At the PBEsol level, LaCuRhGe2 [I-4m2] shows an elastic stiffness c33 of 159.4 GPa, an elastic stiffness c44 of 48.87 GPa, an isotropically averaged Drude plasma energy of 4.458 eV, an ω_p (basal plane) of 3.858 eV, a free-carrier plasma energy in the c direction of 5.464 eV and a ⟨ρλ⟩ (orientational average) of 12.20 10⁻¹⁶ Ω m². According to PBEsol, Lu₄FeZn₃ [P4/mmm] has an elastic stiffness c33 of 109.1 GPa, an elastic stiffness c44 of 55.64 GPa, a Poisson's ratio (Voigt–Reuss–Hill average) of 0.283, a longitudinal wave velocity of the polycrystalline aggregate of 3.668 km s⁻¹, a transverse sound velocity v_t of the polycrystalline aggregate of 2.018 km s⁻¹ and a Debye characteristic temperature from elastic data of 250.1 K. At the PBEsol level, Y₃PdZn₂ [P3̄m1] shows an elastic stiffness c33 of 136.1 GPa, an elastic stiffness c44 of 33.25 GPa, a Poisson's ratio (Voigt–Reuss–Hill average) of 0.298, a longitudinal wave velocity of the polycrystalline aggregate of 4.406 km s⁻¹, a transverse sound velocity v_t of the polycrystalline aggregate of 2.365 km s⁻¹ and a Debye characteristic temperature from elastic data of 283.1 K. According to revPBE+D3, α-LiAlSi₂O₆ has an elastic stiffness c33 of 268 GPa, an elastic stiffness c44 of 97.0 GPa and an elastic stiffness c66 of 80.2 GPa. According to PBEsol, Ti4GaC2Se [P-6m2] has an elastic stiffness c33 of 297.5 GPa, an elastic stiffness c44 of 128.9 GPa, a Poisson's ratio (Voigt–Reuss–Hill average) of 0.190, a longitudinal wave velocity of the polycrystalline aggregate of 7.538 km s⁻¹, a transverse sound velocity v_t of the polycrystalline aggregate of 4.662 km s⁻¹ and a Debye characteristic temperature from elastic data of 647.5 K. At the revTPSS level, CaZn₂ [Imma] shows an elastic stiffness c33 of 74.2 GPa, an elastic stiffness c44 of 25.1 GPa and an elastic stiffness c66 of 18.8 GPa. At the HSE06 level, CaCoGeSi₂ [I4mm] shows an elastic stiffness c33 of 193.8 GPa, an elastic stiffness c44 of 33.68 GPa, a Poisson's ratio (Voigt–Reuss–Hill average) of 0.337, a longitudinal wave velocity of the polycrystalline aggregate of 5.849 km s⁻¹, a transverse sound velocity v_t of the polycrystalline aggregate of 2.902 km s⁻¹ and a Debye characteristic temperature from elastic data of 383.9 K. According to r²SCANh, CdSiP2 [I-42d] has an elastic stiffness c33 of 113 GPa, an elastic stiffness c44 of 59.3 GPa and an elastic stiffness c66 of 55.3 GPa. According to r2SCAN, Y₃NiAg₂ [P4/mmm] has an elastic stiffness c33 of 114.5 GPa, an elastic stiffness c44 of 29.34 GPa, a Poisson's ratio (Voigt–Reuss–Hill average) of 0.324, a longitudinal wave velocity of the polycrystalline aggregate of 4.189 km s⁻¹, a transverse sound velocity v_t of the polycrystalline aggregate of 2.136 km s⁻¹ and a Debye characteristic temperature from elastic data of 253.5 K. At the optB88-vdW level, NiSO₄·H₂O [C2/c] shows an elastic stiffness c33 of 100 GPa, an elastic stiffness c44 of 37.5 GPa and an elastic stiffness c66 of 22.5 GPa. In the lab, ZnS (P63mc) shows a C33 of 140.8 GPa, a C44 of 28.6 GPa and a C66 of 32.4 GPa. At the r2SCAN level, wurtzite ZnS [P63mc] shows an elastic stiffness c33 of 150 GPa, an elastic stiffness c44 of 29.3 GPa and an elastic stiffness c66 of 34.1 GPa. At the r2SCAN level, Ti4CoRh [P4/mmm] shows an elastic stiffness c33 of 241.7 GPa, an elastic stiffness c44 of 87.46 GPa, a Poisson's ratio (Voigt–Reuss–Hill average) of 0.291, a longitudinal wave velocity of the polycrystalline aggregate of 6.423 km s⁻¹, a transverse sound velocity v_t of the polycrystalline aggregate of 3.487 km s⁻¹ and a Debye characteristic temperature from elastic data of 473.1 K. At the PBEsol level, ZrTiBSe [P-6m2] shows an elastic stiffness c33 of 283.5 GPa, an elastic stiffness c44 of 132.6 GPa, a Poisson's ratio (Voigt–Reuss–Hill average) of 0.217, a longitudinal wave velocity of the polycrystalline aggregate of 6.769 km s⁻¹, a transverse sound velocity v_t of the polycrystalline aggregate of 4.070 km s⁻¹ and a Debye characteristic temperature from elastic data of 538.1 K. In experiments on Cu (Fm-3m), the C44 is 75.7 GPa (fcc) and the C66 is 75.2 GPa (single crystal). According to vdW-DF3-opt2, copper (Cu) has an elastic stiffness c33 of 187 GPa, an elastic stiffness c44 of 81.2 GPa and an elastic stiffness c66 of 81.2 GPa. At the PBEsol level, NbPdGe [I4/mmm] shows an elastic stiffness c33 of 361.8 GPa, an elastic stiffness c44 of 67.07 GPa, an isotropically averaged Drude plasma energy of 2.659 eV, an ω_p (basal plane) of 2.669 eV, a free-carrier plasma energy in the c direction of 2.639 eV and a ⟨ρλ⟩ (orientational average) of 23.43 10⁻¹⁶ Ω m². At the r2SCAN level, ScPt₅P [P4/mmm] shows an elastic stiffness c33 of 368.5 GPa, an elastic stiffness c44 of 60.35 GPa, a Poisson's ratio (Voigt–Reuss–Hill average) of 0.342, a longitudinal wave velocity of the polycrystalline aggregate of 4.542 km s⁻¹, a transverse sound velocity v_t of the polycrystalline aggregate of 2.225 km s⁻¹ and a Debye characteristic temperature from elastic data of 298.2 K. At the r2SCAN level, helvite (Be₃Mn₄Si₃O₁₂S) shows an elastic stiffness c33 of 171 GPa, an elastic stiffness c44 of 54.7 GPa and an elastic stiffness c66 of 54.7 GPa.